Li2Mn5Ga3Al2 (space group P4/mmm, tetragonal); r²SCAN; formation enthalpy -0.23 eV per atom
rutile-type RhO2; LDA; formation enthalpy -1.17 eV per atom [measured: formation enthalpy -245 kJ/mol, or -0.846 eV per atom (extrapolated from measurements at 850 to 1,050 K, at 298 K, from a solid-state electrochemical cell's emf)]
TaNbN (space group P4/nmm, tetragonal); PET-OMat-S (machine-learned potential); formation enthalpy -0.72 eV per atom
Eu6O5Br4 (space group P-4m2); PBE; formation enthalpy -2.50 eV per atom